With r2SCAN+rVV10, we obtain for BaGdCuSe3 [Cmcm] a modulus of elasticity in shear of 27.4 GPa, a Young's modulus of 69.8 GPa, a transverse contraction ratio of 0.28, a ρ_calc of 6.38 g/cm3, a bulk modulus under hydrostatic loading of 51.6 GPa and an elastic anisotropy index Aᵁ of 1.3.

With PBEsol, we obtain for Sr2Y6SbSe7 [Fm-3m] a modulus of elasticity in shear of 43 GPa and a Young's modulus of 107 GPa.

Calculations on a CaAl2Ge2O8(10-10) slab [P-3] with r2SCAN yield a specific surface energy of 1.12 J/m2.

Calculations on chalcopyrite ZnGeP2 [I-42d] (temperature: 300) with r2SCAN yield a lattice thermal conductivity along the most conductive direction at room temperature (BTE, r2SCAN) of 41.37 W m⁻¹ K⁻¹, an isotopically pure average lattice thermal conductivity at room temperature (r2SCAN, BTE) of 44.91 W m⁻¹ K⁻¹, a four-phonon scattering fraction for heat-carrying modes at room temperature from the Boltzmann transport equation with r2SCAN of 8.8 %, a phonon mean-free-path at a normalised accumulated thermal conductivity of 0.5 at room temperature (Peierls–Boltzmann equation, r²SCAN) of 503.0 nm, an aa component of the lattice thermal conductivity tensor at room temperature (BTE with r2SCAN force constants) of 41.37 W m⁻¹ K⁻¹ and a lattice thermal conductivity along the b axis at room temperature (BTE, r2SCAN) of 41.37 W m⁻¹ K⁻¹. As measured, it has a thermal conductivity of 35 W/(m K) (in the basal plane, 300 K).

With LDA, we obtain for Ni3PdSn3 [Cm] (remark: doubtful: it includes the strain energy of another functional's geometry) an E_form of -0.25 eV per atom.

Calculations on a Ge_{Te} center in SrGeTeO6 [P312] (in the growth that favours it most) with r2SCAN with HSE06 band edges (remark: further charges may be stable) yield a formation energy (EF = Eg/2) of 2.67 eV.

With r2SCAN, we obtain for Nb2Pd [I4/mcm] an electronic DOS in a window of about ±0.2 eV centered on the Fermi energy of 1.036 states/eV per atom.

With r2SCAN, we obtain for Sm-type yttrium a 11 component of the elastic stiffness tensor in Voigt notation of 83.1 GPa, a 12 component of the elastic stiffness tensor in Voigt notation of 27.9 GPa, a 13 component of the elastic stiffness tensor in Voigt notation of 16.1 GPa, a 33 component of the elastic stiffness tensor in Voigt notation of 83.5 GPa, a 44 component of the elastic stiffness tensor in Voigt notation of 25.2 GPa and a 14 component of the elastic stiffness tensor in Voigt notation of 4.8 GPa.

With r2SCAN, we obtain for ZrIn2Al [I-4m2] an interband imaginary permittivity ε″ at 3 eV of 26 and an interband imaginary permittivity ε″ at 5 eV of 9.8.

With r2SCAN+rVV10, we obtain for GeSi3 [I-42d] an E_form of 0.01 eV per atom.

With r2SCAN+rVV10, we obtain for ScInBr4 [C2/m] a Sc-site Vzz of -3.25 ×10²¹ V/m², a η of the EFG at Sc of 0.30, a size of the Sc NMR quadrupolar coupling CQ of 17.3 MHz, a highest zero-field quadrupole resonance frequency of the Sc nuclei of 3.67 MHz, an In-site Vzz of -4.23 ×10²¹ V/m² and a η of the EFG at In of 0.57.

With r2SCAN+U, we obtain for BaCeO2Cl [P4mm] a hole eff. mass (ab plane) of 36 m₀.